Task: estimate the DFT-r2SCAN result for MgB4 [Pnma].
Answer: density at 300 K 2.49 g/cm³, static bulk modulus 162 GPa, bulk modulus at 0 K 156 GPa, bulk modulus at 300 K 155 GPa, heat capacity at constant pressure at 300 K 69.5 J/(mol K) and specific heat at 300 K 1.03 J/(g K)
In the lab, it shows a density of 2.495 g/cm³ (pycnometry) and a heat capacity of 70.35 J/(mol K) (299.53 K, corrected for impurities).

Task: estimate the DFT-r2SCAN result for paratellurite (TeO2).
Answer: density at 300 K 5.77 g/cm³, static bulk modulus 40 GPa, bulk modulus at 0 K 38 GPa, bulk modulus at 300 K 36 GPa, heat capacity at constant pressure at 300 K 60.3 J/(mol K) and specific heat at 300 K 0.378 J/(g K)
When it is measured, the density is 6 g/cm³ (paratellurite, 293 K), the bulk modulus is 46 GPa and the heat capacity is 15.89 cal/(mol K) (298 K).

Q: What does DFT-r2SCAN give for Li2O [Fm-3m]?
A: The density at 300 K is 2.01 g/cm³, the static bulk modulus is 87 GPa, the bulk modulus at 0 K is 80 GPa, the bulk modulus at 300 K is 78 GPa, the heat capacity at constant pressure at 300 K is 54.0 J/(mol K) and the specific heat at 300 K is 1.81 J/(g K).
In the lab, Li2O (Fm-3m) shows a density of 2.01 g/cm³ (fluorite, X-ray), a bulk modulus of 75 GPa (antifluorite (alpha), powder XRD under pressure) and a heat capacity of 53.5 J/(mol K) (298 K).

Q: What does DFT-r2SCAN give for SrAgAs [P63/mmc]?
A: The density at 300 K is 5.92 g/cm³, the static bulk modulus is 52 GPa, the bulk modulus at 0 K is 51 GPa, the bulk modulus at 300 K is 49 GPa, the heat capacity at constant pressure at 300 K is 74.4 J/(mol K) and the specific heat at 300 K is 0.275 J/(g K).

Task: estimate the r2SCAN+rVV10 result for 1T-ZrS2.
Answer: density at 300 K 3.71 g/cm³, static bulk modulus 29 GPa, bulk modulus at 0 K 28 GPa, bulk modulus at 300 K 25 GPa, heat capacity at constant pressure at 300 K 68.1 J/(mol K) and specific heat at 300 K 0.438 J/(g K)
In the lab, it shows a density of 3.82 g/cm³ (hexagonal, 298 K), a bulk modulus of 32.7 GPa (powder, synchrotron XRD without pressure medium) and a heat capacity of 68.8 J/(mol K) (298 K).

Task: estimate the DFT-r2SCAN result for hcp Ag [P63/mmc].
Answer: density at 300 K 10.15 g/cm³, static bulk modulus 102 GPa, bulk modulus at 0 K 100 GPa, bulk modulus at 300 K 93 GPa, heat capacity at constant pressure at 300 K 25.7 J/(mol K) and specific heat at 300 K 0.239 J/(g K)
Measurements on Ag (Fm-3m) find a density of 10.5 g/cm³ (bulk). Measurements on Ag (fcc, Fm-3m) find a bulk modulus of 100 GPa (commercial purity) and a heat capacity of 24.8 J/(mol K).